Computed values

hexagonal La2O3 (P-3m1), biaxially strained by +2% in the (11-20) plane, cell otherwise fixed
functional: DFT-LDA
theoretical energy band gap: 3.69 eV
lab value: unstrained La2O3 (P-3m1): band gap 5.4 eV (single crystal, optical absorption edge)

EuAl2Ge2 (P-3m1), (11-20) surface, 8.4 Å film
functional: HSE12
maximum spin magnetic moment on a single atom: 6.967 μB

ordered Hf0.25Ti0.75S2 (R-3m)
functional: DFT-LDA
V/N: 18.7 Å3/atom

MgGaAlS4 (I-4)
functional: r2SCAN meta-GGA
electron polaron coupling constant α: 0.852
stabilisation energy of the electron polaron: 40 meV
electron polaron effective mass: 0.39 m_0
average energy of the polar longitudinal-optic modes: 47 meV

Sc2HfN (P6_3/mmc)
functional: r2SCAN, from the Fermi surface
average plasma frequency: 2.15 eV

Rb2AgPbF6 (Fm-3m)
functional: r2SCAN meta-GGA
reflectance trough wavelength: 520 nm
dip reflectance: 0.0 %

Pm-3m PdCu3(110) on F-43m YPtSb(110)
functional: r2SCAN+rVV10
minimum interfacial distance: 2.54 Å
interface dipole potential: 0.69 eV

CaMo2O4 (Fd-3m)
functional: GW (G0W0@r2SCAN)
theoretical minimum direct band gap: 2.77 eV
theoretical electronic band gap Eg with SOC included: 2.71 eV
renormalisation factor Z at the valence-band maximum: 0.74
quasiparticle weight at the conduction band minimum: 0.78